According to MACE-MPA-0 (machine-learned potential), AgSn2 (Fm-3m) has a ΔEf of 0.0 eV atom⁻¹.
According to GFN1-xTB (tight binding), wurtzite gallium mononitride (uniaxial strain ∥ [0001]: -3%, transverse dimensions constant) has an energy relative to the unstrained structure of 7.694 meV/atom and a tension-positive uniaxial stress of -6.473 GPa.
According to DFT (PBEsol), GaBP2 (P-4m2) (+3% biaxial strain in the (001) plane) has an arithmetic mean of the Voigt and Reuss shear moduli of 78.47 GPa, a Young's modulus (Voigt–Reuss–Hill average) of 186.5 GPa, a c11 of 196.8 GPa, a c12 of 28.84 GPa and a c13 of 64.32 GPa.
At the r2SCAN+rVV10 level, CsLuHf2O6 (cesium lutetium hafnium oxide) (Immm) shows a calculated density of 7.31 g/cc and a cohesive energy of 7.10 eV atom⁻¹.
At the DFT (LDA) level, the Y-Ga compound YGa2 (P6/mmm) shows a minimum optical phonon frequency ω_min at the Γ point (imaginary modes negative) of 21.41 1/cm.
At the DFT (PBEsol) level, W2VN3 (tungsten vanadium nitride) (P-6m2) shows a cell volume per atom of 10 Å^3/atom.
Experimentally, FePS (P21/c) has a density of 4.84 g/cm³ (arsenopyrite type, 298 K, X-ray density). According to DFT (r2SCAN), FePS (P2_1/c) has a calculated density of 4.99 g/cc and a cohesive energy of 4.17 eV atom⁻¹.
Experimentally, Fe2O3 (R-3c) has a cohesive energy of 5.04 eV per atom (heats of formation). Experimentally, Fe2O3 (hematite, R-3c) has a density of 5.1 g/cm³ (natural mineral). At the DFT (PBE) level, diiron trioxide (C2/c) shows a calculated density of 3.06 g/cc, an energy above the convex hull of competing phases of 26 meV/atom and a cohesive energy of 5.10 eV atom⁻¹.
At the DFT (r2SCAN) level, SrNbN2 (R-3m) shows a calculated density of 6.52 g/cc, a cohesive energy of 5.60 eV atom⁻¹ and an electronic density of states at the Fermi level N(EF) of 0.444 per eV per atom.
At the DFT (PBEsol) level, the Pt-Ag compound PtAg (P4/mmm) shows a cell volume per atom of 16 Å^3/atom.
As measured, Al2Cu (Al2Cu type (tI12), I4/mcm) at ambient pressure has a = 6.063, c = 4.872 Å. As measured, Al2Cu (khatyrkite, I4/mcm) at ambient pressure has a density of 4.42 g/cm³ (calculated from X-ray cell, natural crystal with minor Zn). According to DFT (PBEsol), theta-Al2Cu (I4/mcm) (at 1.5 GPa) has a cell length a of 5.970 angstrom, a lattice constant c of 4.810 angstrom, a calculated density of 4.553 g/cc, an average nearest-neighbour interatomic distance of 2.500 angstrom, a shortest Cu nearest-neighbour distance of 2.405 angstrom and a maximum first-shell Cu–neighbour separation r_max of 2.547 angstrom.
As measured, BN (hexagonal, P63/mmc) at ambient pressure has a Young's modulus of 33.78 GPa (ceramic, 298 K, hot-pressed, perpendicular to pressing). As measured, BN (zincblende, F-43m) at ambient pressure has a shear modulus of 410 GPa (ceramic, resonance ultrasound spectroscopy with micromechanics correction). At the PET-OMAD-S (machine-learned potential) level, w-boron nitride (P6_3mc) (external pressure of 16 GPa) shows an arithmetic mean of the Voigt and Reuss shear moduli of 375.9 GPa, a Young's modulus (Voigt–Reuss–Hill average) of 875.3 GPa, a c11 of 967.6 GPa, a c12 of 223.4 GPa, a c13 of 93.26 GPa and a c33 of 1157 GPa.